tetragonal AlAuMo in #91 was studied in r²SCAN, where its modulus of rigidity (G) equals 32 GPa and its Young's modulus equals 90 GPa.
Within r²SCAN, alpha-titanium nitride iodide in #59 is found to have a formation energy from the elements of -1.4 eV per atom.
Within r²SCAN+D4, monoclinic VNbHgO6 in #8 (remark: without LO-TO splitting) is found to have a maximum zone-center phonon frequency (no LO-TO splitting) of 937 cm-1.
wurtzite beryllium sulphide was studied in G0W0@r²SCAN, where its minimum direct gap from r²SCAN-based G₀W₀ equals 6.99 eV and its smallest vertical gap minus band gap by single-shot GW on r2SCAN orbitals equals 1.58 eV.
tetragonal PaGeTe in #129 was studied in r²SCAN, where its ρ equals 9.34 g/cc, its decomposition energy ΔE_d (compound minus competing phases) equals 71 meV atom⁻¹, its cohesive energy equals 4.95 eV per atom and its density of states at the Fermi level equals 0.85 per eV per atom.
anti-Ruddlesden-Popper Ba4Sb2O in #139 was studied in r²SCAN, where its volume per atom equals 37 A^3/atom. Measurements on it find a volume of 33.55 Å³/atom (diffraction).
Within PBEsol, tetragonal WRu2Ta3 in #123 is found to have a computed electronic band gap of 0.0 eV.
orthorhombic MnLi2Br4 in #65 was studied in r²SCAN+U+rVV10, averaged at 300 K, where its average effective mass of holes equals 1.63 m₀.
tetragonal LiKTe in #129 (under an applied pressure of 1 GPa) was studied in PBEsol (remark: without LO-TO splitting), where its maximum zone-center phonon frequency (no LO-TO splitting) equals 352 cm-1.
Within PBEsol+DMFT at 600 K, paramagnetic, tetragonal Al5Mn8Ta3 in #139 (double counting: following, kelvin: 600) is found to have a computed paramagnetic-phase band gap from dynamical mean-field theory of 0.0 eV, a m*/m_band (DMFT) of 3.5, a DMFT electronic specific heat coefficient per formula unit of 263.1 mJ/(mol K²), a largest dynamically screened local magnetic moment along a single axis in the paramagnetic phase (DMFT) of 1.7 μB and a largest instantaneous local magnetic moment along one axis from DMFT of 2.54 μB.
monoclinic CrCo3I8 in #15 was studied in r²SCAN+U+rVV10, where its magnetic moment per atom equals 0.0 μ_B/atom.
cubic Ni20U3B6 in #225 was studied in r²SCAN, where its ρ equals 10.55 g/cc, its cohesive energy equals 5.36 eV per atom and its density of states at the Fermi level equals 0.70 per eV per atom.
Within PBEsol, calcite (calcium carbonate) (biaxially strained by -0.8% in the (0001) plane) is found to have a lattice strain Δd/d_0 of the (0001) planes of 1.120 %.
Within HSE06, monoclinic Ti17O24S10 in #5 is found to have a computed lowest direct bandgap of 1.46 eV.
tetragonal Cu2B2CS2 in #87 (spin-unpolarized) was studied in PBE, where its ρ equals 3.47 g/cc and its cohesive energy equals 4.84 eV per atom.
orthorhombic PtBaS2 in #63 was studied in r²SCAN+rVV10, where its ρ equals 6.47 g/cc and its cohesive energy equals 5.04 eV per atom.